DFT results

Compound, Space group, System, experiment, Method, Mean atomic volume [Å3/atom]
Ca₃GeTe₄, No. 166, -, -, DFT (r2SCAN), 31.2
Cr₁₁Mo₅, No. 6, -, -, DFT (r2SCAN), 13.8
Mo2Ru3Al, Cmmm, -, -, SevenNet-l3i5 (machine-learned potential), 14.7
Cu₃Mn₃Te₈, No. 166, -, -, DFT (r2SCAN), 25.2
Ti3NbMn6Al2, P3m1, -, -, DFT (r2SCAN), 14.6
Au₆CdPb, No. 25, -, -, DFT-PBEsol, 18.6
CoCrO₄, No. 63, -, volume 11.92 Å³/atom (diffraction), r²SCAN+U, 11.9
As₂La₃Te, No. 71, -, -, r²SCAN+rVV10, 30.8
AsPS₄Sc₆, No. 47, 1/1 superlattice, -, DFT (r2SCAN), 18.5
O₁₂V₅, No. 82, -, -, DFT (r2SCAN), 11.3
RuSrZn, No. 187, -, -, DFT (r2SCAN), 22.8
Ta3Cu, Pm-3n, -, -, DFT (r2SCAN), 16.6
HgSe₂Te₂Zn₃, No. 156, -, -, BLYP, 30.3
B1 NZr, -, (111)-plane biaxial strain: -1.5%, unstrained NZr (Fm-3m): volume 11.99 Å³/atom (diffraction), DFT (r2SCAN), 11.9
MnN₂Na₂, No. 72, -, -, DFT (r2SCAN), 13.0
Al₃₁As₁₆Bi₂Sb₁₅, No. 1, -, -, HSEsol, 25.7